First-principles data

When Pb$_2$STe (space group #166) is calculated with r²SCAN, the lattice constant a is 4.422 Å, the lattice constant c is 21.61 Å, the density is 7.813 g/cm³ and the mean distance to the nearest neighbour is 3.075 Å.

When Au$_2$S (gold sulfide) (space group #224) (at 4 GPa) is calculated with r²SCAN, the lattice constant a is 5.197 Å, the density is 10.08 g/cm³, the mean distance to the nearest neighbour is 2.251 Å, the shortest distance from S to its first shell of neighbours is 2.251 Å, the longest distance from S to its first shell of neighbours is 2.251 Å and the change in volume is -4.405 %. Experiment gives Au2S (Cu2O type, Pn-3m) at ambient pressure a = 5.02 Å (metastable compound). Experiment gives Au2S (cubic, Pn-3m) at ambient pressure a density of 11 g/cm³ (298 K).

We ran PBE on an Al-on-Si substitution (Al$_\text{Si}$) in Ge$_5$Si$_3$ (space group #215) (1 in 12) and found that its lattice constant a is 5.661 Å, its mean distance from the doped site to its 4 nearest neighbours is 2.480 Å and its change in volume per atom is 0.676 %.

We ran r²SCAN on K4CdAs2 (space group R-3m) and found that its lattice constant a is 5.785 Å, its lattice constant c is 27.85 Å, its density is 2.584 g/cm³ and its mean distance to the nearest neighbour is 2.995 Å. In experiments on it, a = 5.797, c = 27.724 Å (diffraction).

We ran PBEsol on GeMgN$_2$ (space group #156) (-0.75% biaxial strain in the (0001) plane) and found that its lattice constant a is 3.185 Å, its lattice constant c is 5.394 Å, its density is 4.379 g/cm³, its mean distance to the nearest neighbour is 1.871 Å, its shortest distance from Mg to its first shell of neighbours is 1.980 Å and its longest distance from Mg to its first shell of neighbours is 2.150 Å. In the lab, unstrained GeMgN2 (Pna21) shows a density of 4.41 g/cm³ (X-ray density, X-ray powder diffraction).

We ran PBEsol on LiZnN (lithium zinc nitride) (space group #216) and found that its lattice constant a is 4.859 Å, its density is 4.997 g/cm³, its mean distance to the nearest neighbour is 2.104 Å, its shortest distance from Zn to its first shell of neighbours is 2.104 Å and its longest distance from Zn to its first shell of neighbours is 2.104 Å. In experiments on LiZnN (F-43m), a = 4.877 Å (C1_b, ordered) and the density is 4.61 g/cm³ (antifluorite type).

When BeZnSe$_2$ (beryllium zinc selenide) (space group #160) (+1.5% biaxial strain in the (0001) plane) is calculated with PBEsol, the lattice constant a is 3.863 Å, the lattice constant c is 18.58 Å, the density is 4.819 g/cm³, the mean distance to the nearest neighbour is 2.287 Å, the shortest distance from Be to its first shell of neighbours is 2.210 Å and the longest distance from Be to its first shell of neighbours is 2.324 Å.

We ran PBEsol on delafossite AlCuO$_2$ (space group #166) and found that its lattice constant a is 2.850 Å, its lattice constant c is 16.93 Å, its density is 5.124 g/cm³ and its mean distance to the nearest neighbour is 1.868 Å. As measured, AlCuO2 (R-3m) has a = 2.863, c = 16.979 Å (diffraction) and a density of 5.104 g/cm³ (rhombohedral, X-ray).